[r2SCAN+rVV10] Rb2TlHgCl5 [Cmcm]: principal component of the electric field gradient at the rubidium site = -2.97 ×10²¹ V/m², asymmetry parameter of the electric field gradient at Rb = 0.38, absolute value of the nuclear quadrupole coupling constant of rubidium = 9.58 MHz, highest NQR transition frequency for Rb = 4.91 MHz, principal component of the electric field gradient at the thallium site = 7.25 ×10²¹ V/m², asymmetry parameter of the electric field gradient at Tl = 0.02
[r2SCAN] Nb2Ru5AlSi2 [P4/mbm]: principal component of the electric field gradient at the niobium site = 7.90 ×10²¹ V/m², asymmetry parameter of the electric field gradient at Nb = 0.39, absolute value of the nuclear quadrupole coupling constant of niobium = 61.2 MHz, highest NQR transition frequency for Nb = 10.1 MHz, principal component of the electric field gradient at the aluminum site = 0.60 ×10²¹ V/m², asymmetry parameter of the electric field gradient at Al = 0.00
[r2SCAN] SrCO3 [P2_1/m]: principal component of the electric field gradient at the strontium site = -3.04 ×10²¹ V/m², asymmetry parameter of the electric field gradient at Sr = 0.86, absolute value of the nuclear quadrupole coupling constant of strontium = 22.4 MHz, highest NQR transition frequency for Sr = 3.51 MHz, principal component of the electric field gradient at the carbon site = 3.06 ×10²¹ V/m², asymmetry parameter of the electric field gradient at C = 0.01; vs experimental value: SrCO3 (Pnma): field gradient asymmetry 0.16 (for Sr, by nuclear magnetic resonance, on a powder), quadrupole coupling 8.4 MHz (for Sr, for ⁸⁷Sr, by nuclear magnetic resonance, on a powder)
[r2SCAN] YbNiC2 [Amm2]: principal component of the electric field gradient at the nickel site = 5.15 ×10²¹ V/m², asymmetry parameter of the electric field gradient at Ni = 0.01, absolute value of the nuclear quadrupole coupling constant of nickel = 20.2 MHz, highest NQR transition frequency for Ni = 10.1 MHz, principal component of the electric field gradient at the carbon site = -3.35 ×10²¹ V/m², asymmetry parameter of the electric field gradient at C = 0.43
[r2SCAN] LaEuZr2O7 [Imma]: principal component of the electric field gradient at the lanthanum site = -11.9 ×10²¹ V/m², asymmetry parameter of the electric field gradient at La = 0.00, absolute value of the nuclear quadrupole coupling constant of lanthanum = 59.5 MHz, highest NQR transition frequency for La = 12.8 MHz
[r2SCAN] Sr2LaPd4Ge4 [Immm]: principal component of the electric field gradient at the strontium site = 1.06 ×10²¹ V/m², asymmetry parameter of the electric field gradient at Sr = 0.19, absolute value of the nuclear quadrupole coupling constant of strontium = 7.79 MHz, highest NQR transition frequency for Sr = 1.29 MHz, principal component of the electric field gradient at the lanthanum site = -4.19 ×10²¹ V/m², asymmetry parameter of the electric field gradient at La = 0.77
[r2SCAN+U] YVF7 [P21/c]: principal component of the electric field gradient at the yttrium site = 4.96 ×10²¹ V/m², asymmetry parameter of the electric field gradient at Y = 0.75, principal component of the electric field gradient at the vanadium site = 8.31 ×10²¹ V/m², asymmetry parameter of the electric field gradient at V = 0.05, absolute value of the nuclear quadrupole coupling constant of vanadium = 10.4 MHz, highest NQR transition frequency for V = 2.24 MHz
[r2SCAN] Ti4ZnSn [C2/m]: principal component of the electric field gradient at the zinc site = 7.24 ×10²¹ V/m², asymmetry parameter of the electric field gradient at Zn = 0.17, absolute value of the nuclear quadrupole coupling constant of zinc = 21.4 MHz, highest NQR transition frequency for Zn = 6.38 MHz, principal component of the electric field gradient at the tin site = -4.11 ×10²¹ V/m², asymmetry parameter of the electric field gradient at Sn = 0.46